DFT results

triclinic In2SiO3 (P1, #1) / r²SCAN / volume per atom: 16.4 Å^3/atom
orthorhombic V2Sr2OF10 (Cmce, #64) / r²SCAN+U / density of states at the Fermi level: 0.42 per eV per atom
cubic CaLi6Cl8 (Fm-3m, #225) / r²SCAN / r2SCAN gap without SOC: 6.87 eV
Pbcn CaNb2O6(010) on P42/nmc ZrO2(001) / r²SCAN+rVV10 / ideal work of separation: 2.38 J m-2 / shortest film–substrate distance: 2.08 angstrom / interfacial dipole: -0.79 eV
HfPd6Ga (P4/mmm) / r²SCAN / unscreened plasma energy of the conduction electrons: 3.68 eV / smallest principal value of unscreened ħω_p: 3.42 eV / solar energy absorption of an opaque layer: 43 % / daylight transmittance of a 10 nm film: 13 % / spectral extent of optical hyperbolicity: 0.00 eV / average interband ε₂ between 800 and 2500 nm: 24
tetragonal ordered ZnGe0.5Si0.5P2 (I-4, #82) / r²SCAN / ∂E_g/∂p: -9.7 meV/GPa / theoretical V(dE_g/dV): 0.86 eV / theoretical direct-gap volume deformation potential a_V: 1.92 eV / bulk modulus under hydrostatic loading: 89.0 GPa
NaMnF3 (Pnma) / HSE06 / rigidity modulus μ of the isotropic aggregate: 28.6 GPa / orientation-averaged Young's modulus: 74.7 GPa / polycrystalline Poisson's ratio ν: 0.305 / single-crystal elastic constant C11: 118 GPa / single-crystal elastic constant C12: 41.1 GPa / single-crystal elastic constant C13: 50.3 GPa
marcasite-type ruthenium diantimonide (Pnnm, #58) / r²SCAN / volume per atom: 21.5 Å^3/atom; vs experiment: volume = 21.05 Å³/atom (diffraction)